Computed values

Task: estimate the r2SCAN meta-GGA result for Co4Ni7Pt (P-1).
Answer: states at Fermi level with spin-orbit coupling 0.85 per eV per atom and cohesive energy with spin-orbit coupling 4.66 eV/atom

Q: What does HSE06 hybrid DFT give for Ba2CeYTi2N6 (P-1)?
A: The calculated least direct gap is 2.04 eV and the calculated band gap with spin-orbit coupling is 1.98 eV.

Q: What does r²SCAN with HSE06 band edges give for Mg2OSe (Pmmn)?
A: The p type limit above valence band is -0.22 eV and the n type limit below conduction band is 0.36 eV.

Task: estimate the r²SCAN+rVV10 result for BaAs3 (P2_1/c).
Answer: mean Bader charge (Ba) 1.40 e and mean Bader charge (As) -0.47 e

Task: estimate the a hybrid's calculation of manganese's light (HSE06 ΔSCF on r²SCAN+U's structure, scaled to measurement) result for MgBe2(PO4)2 (P2_1/c).
Answer: energy of Mn²⁺'s emission 1.88 eV

Q: What does r²SCAN+rVV10 give for zirconium aluminum hafnium silicon oxide glass (Al/(Zr+Al+Hf+Si) = 0.23, Hf/(Zr+Al+Hf+Si) = 0.18, Si/(Zr+Al+Hf+Si) = 0.17) (remark: a learned potential made the glass; this method failed its lab check; its conductivities tend to be low)?
A: The Allen-Feldman thermal conductivity at 300 K is 0.913 W/(m K) and the thermal diffusivity at 300 K is 0.378 mm²/s.

Q: What does MACE-MPA-0 (machine-learned potential) give for MgScCu (P-62m)?
A: The shear modulus (Hill average) is 23.25 GPa, the Young's modulus (Hill average) is 62.20 GPa, the elastic constant C11 is 97.63 GPa, the elastic constant C12 is 47.76 GPa, the elastic constant C13 is 58.12 GPa and the elastic constant C33 is 63.93 GPa.

Q: What does r2SCAN meta-GGA give for the Mössbauer hyperfine parameters of 119Sn in SrCaGaSn (Amm2)?
A: The isomer shift against CaSnO3 or SnO2 (Sn) is 1.88 mm/s, the quadrupole splitting (Sn) is -0.64 mm/s, the field gradient Vzz (Sn) is 7.35 ×10²¹ V/m² and the field gradient's asymmetry (Sn) is 0.59.

Q: What does r2SCAN meta-GGA give for YSc5Ga6 (Immm)?
A: The density is 5.25 g/cm³.

Q: What does r2SCAN meta-GGA give for BaCaBiAsO6 (R3) (remark: doubtful: two programs disagree under PBEsol)?
A: The calculated smallest direct gap is 2.938 eV.

Q: What does DFT (PBEsol) give for Y2LiSn (P4/mmm)?
A: The lowest optical phonon at the zone centre (negative if imaginary) is 92.27 cm⁻¹.

Q: What does HSE06 hybrid DFT give for a complex of substitutional Hf on the Si site and a F interstitial defect in low quartz (SiO2) (remark: Hf_Si–F_i(+1) can rearrange into a lower defect; the host may rearrange around Hf_Si–F_i(0); Hf_Si–F_i can rearrange into a lower defect; the host may rearrange around Hf_Si–F_i(+1))?
A: The transition level above valence band (+1/0) is 0.80 eV and the transition level below conduction band (+1/0) is 6.98 eV.

Q: What does r2SCAN meta-GGA give for Zr4RhPd (P4/mcc)?
A: The reflectance (450 nm) is 53 %, the reflectance (550 nm) is 60 %, the reflectance (633 nm) is 61 % and the reflectance (650 nm) is 61 %.

Q: What does r²SCAN+rVV10 give for SiAlON glass (23.6 at.% Si, 13.8 at.% Al, 51.9 at.% O and 10.6 at.% N) (remark: a learned potential made the glass)?
A: The density is 2.637 g/cm³, the Young's modulus is 107.584 GPa, the mean coordination of the cations is 4.053, the mean bond length is 1.707 Å and the formation energy is -2.642 eV/atom.

Task: estimate the r2SCAN meta-GGA result for La3Pd4Sn6 (Pnma).
Answer: nearest neighbours (Pd–Sn) 2.62 Å, nearest neighbours (La–Sn) 3.31 Å and nearest neighbours (La–Pd) 3.36 Å

Q: What does PET-MAD-S 1.6+D3(BJ) (machine-learned potential) give for W3MoS3Se5 (P3m1) (remark: without LO-TO splitting)?
A: The highest zone-center phonon is 415 cm-1.